Simulation summary

At the DFT-PBEsol level, Y3FeZn2 (space group P4/mmm) shows an elastic stiffness constant C13 of 51.10 GPa, an elastic stiffness constant C33 of 94.24 GPa, an elastic stiffness constant C44 of 34.92 GPa, a largest atomic spin magnetic moment of 1.573 μB, a Poisson's ratio (Hill) of 0.300 and a speed of sound (longitudinal, polycrystalline) of 4.154 km s⁻¹.
According to DFT (r2SCAN), NbGe (space group P212121) has a colour parameter L* of 76, a redness (a*) of 2, a colour coordinate b* of 3 and a metric chroma C*ab of 3.
According to hybrid DFT (HSE06), Mo on W's site next to interstitial H in 2H-WSe2 (space group P63/mmc) has a donor level (+1/0) above Ev of 0.93 eV and a donor level (+1/0) below Ec of 0.52 eV.
According to DFT (r2SCAN), the (110) surface of Ta4C3N (space group Pm-3m) (ending in half a plane of Ta2C2 over Ta2CN) has a WF of 3.81 eV.
At the DFT (r2SCAN) level, Co2Ni (space group I4_1/amd) shows a 450 nm reflectance of 61 %, a 550 nm reflectance of 60 %, a 633 nm reflectance of 64 % and a 650 nm reflectance of 65 %.
When YAl3B4O12 (R32) at ambient pressure is measured, the optical gap is 7.29 eV (vacuum-ultraviolet transmission cutoff). At the HSE12s level, YAB (YAl3B4O12) (space group R32) (at 8 GPa) shows a calculated band-gap energy of 7.89 eV.
At the r2SCAN + spin-orbit coupling level, LiSr3RuO6 (space group R-3c) shows a magnetocrystalline anisotropy constant of -0.30 MJ/m³ and a magnetocrystalline anisotropy energy of -0.28 meV per magnetic atom.
According to hybrid DFT (HSE06), Gd on Hf's site in amorphous HfSiO4 (remark: this method missed its lab check; a learned potential made the glass) has a trap level σ over sites (vertical transition 0 → -1, energies from Ev) of 0.30 eV.
According to PBEsol+DMFT at 600 K with a fixed double counting, HfTiMn2 (space group Fm-3m) (double counting: fixed, bands: pbesol, kelvin: 600) has a proportion of states on the magnetic ions at the poorer edge of the DMFT band gap, defined as 0 if the gap is absent or set by a broad band of 0.00 %.
At the r2SCAN+U shifted to the HSE06 gap level, YAcCr2O8 (space group F222) shows a calculated blueshift of the absorption onset from the bandgap of 0.17 eV, a threshold energy for direct absorption of 10 per micrometer of 2.39 eV, a coefficient of direct absorption for 589 nm light of 0.00 per μm and an ideal solar cell efficiency η (thickness L = 0.5 μm, direct absorption) of 12.5 %.
At the r2SCAN+rVV10 level, Zr3Te4 (space group C2/m) shows a modulus of elasticity in shear of 37.2 GPa, a Young's modulus E of 93.7 GPa, a Poisson ratio of 0.26, a density of 6.83 g/cm³, a bulk modulus (K) of 64.8 GPa and a universal anisotropy index (5G_V/GR + KV/KR − 6) of 0.72.
At the DFT (r2SCAN) level, HfF4 (space group C2/c) shows a constant-volume specific heat capacity at 298 K of 0.405 J/g·K.
In experiments on Ag2WO4 (high-temperature, Pnn2), the density is 7.88 g/cm³. In experiments on Ag2WO4 (phase not stated), the formation enthalpy is -221.2 kcal/mol (298 K). According to DFT (r2SCAN), Ag2WO4 (space group Pnnm) has a distance to the convex hull of 0.0 meV per atom, an E_coh per atom of 4.99 eV per atom, a density of 8.12 g/cm³ and a heat of formation with spin-orbit effects included of -1.400 eV per atom.
According to DFT (r2SCAN), Cr5Ir (space group Cmmm) has an ε2^inter(3 eV) of 20 and an ε2^inter(5 eV) of 13.
According to r2SCAN+rVV10, 1T-Gd2CCl2 (at 600 K) has an ω at 50% κph accumulation of 49 1/cm and an ω at 90% κph accumulation of 166 1/cm.
At the DFT (r2SCAN) level, CeCuOS (space group P4/nmm) shows an effective hole mass parallel to the ab plane of 9.8 mₑ and a hole effective mass along c of 13 mₑ.
At the DFT (r2SCAN) level, Na2Cu3Ge4O12 (space group P-1) (at 300 K) shows a median speed of the phonons responsible for heat conduction along the hardest heat-flow direction of 1.1 km s⁻¹ and a median phonon lifetime (heat-carrying modes, minimum-κ direction) of 5.6 ps.
Measurements on unstrained LaGa2 (P6/mmm) find a volume of 23.71 Å³/atom (diffraction). At the SG4 level, LaGa2 (space group P6/mmm) (+2% uniaxial strain along [1-100]) shows an atomic volume of 23.3 Å^3/atom.
At the DFT (r2SCAN) level, Ag9Pd (space group P4/m) shows an atomic volume of 17.0 Å^3/atom.
At the r2SCAN+rVV10 level, Ca3SnI8 (space group R-3m) shows a main component Vzz of the EFG tensor at Ca of 0.19 ×10²¹ V/m², an EFG asymmetry (Ca) of 0.56, an absolute value of eQV_zz/h at the calcium nucleus of 0.188 MHz, a highest NQR transition frequency for Ca of 0.039 MHz, a main component Vzz of the EFG tensor at Sn of 0.34 ×10²¹ V/m² and an EFG asymmetry (Sn) of 0.00.
At the r2SCAN+U level, Tl6TeO6 (space group R-3) shows a density of 9.50 g/cm³ and an energy above the convex hull of competing phases of -40 meV per atom.
According to DFT (r2SCAN), ZrNb2V9 (space group R-3m) has a real permittivity ε′ at 633 nm of 2.2 and an imaginary part of the dielectric function at 633 nm of 30.
According to MACE-MPA-0 (machine-learned potential), Pt2PdCu3 (space group P4/mmm) has a shear modulus (VRH average) of 53.94 GPa, a VRH-averaged elastic modulus E of 145.2 GPa, an elastic stiffness constant C11 of 245.7 GPa, an elastic stiffness constant C12 of 86.45 GPa, an elastic stiffness constant C13 of 146.9 GPa and an elastic stiffness constant C33 of 169.3 GPa.
At the DFT-PBEsol level, NbV2Sb (space group Ama2) shows a θD from elastic constants of 426.6 K.
According to DFT (r2SCAN), L12 NbRu3 (space group Pm-3m) (-2.4% biaxial strain in the (111) plane, other dimensions held) has a lowest Γ-point phonon frequency excluding acoustic modes (imaginary reported as negative) of 151.9 1/cm.
At the r2SCAN+rVV10 with HSE06 band edges level, cubic RhSi(110) on a perovskite LaLuO3(100) substrate (remark: this method failed a lab check: a barrier's change between two metals on one substrate) shows an electron injection barrier of 2.85 eV and a hole injection barrier of 3.70 eV.
As measured, AuSn (B8_1, P63/mmc) has a band gap of 0 eV (a metal, no gap). At the hybrid DFT (HSE06) level, AuSn (space group P2/m) shows a calculated band-gap energy of 0.00 eV.
According to DFT (r2SCAN), SrIrO3 (space group Imma) has an atomic volume of 12.3 Å^3/atom.
At the r2SCAN+rVV10 with HSE06 band edges level, F on S's site in 1T-PtS2 (space group P-3m1) shows a number of singly occupied orbitals in the +1 charge state of 0.00 and a number of singly occupied orbitals in the 0 charge state of 1.
According to hybrid DFT (HSE06), TmYb2(BO3)2 (space group C2/m) (remark: 4f levels left out) has a calculated band-gap energy of 0.75 eV.
According to r2SCAN+rVV10, Na3Nd2DySe6 (space group C2/m) has an energy separation between the two highest valence bands of 0.00 eV.
According to r2SCAN+rVV10 shifted to the HSE06 gap, Rb3CePu2Te6 (space group C2/m) has a static refractive index n(0) of 2.27, an ε∞ of 5.17, an index of refraction n for 589 nm light of 2.42, a Δn(λ → ∞) of 0.178, a refractive-index anisotropy at 589 nm of 0.260 and a threshold energy for direct absorption of 1 per micrometer of 2.79 eV.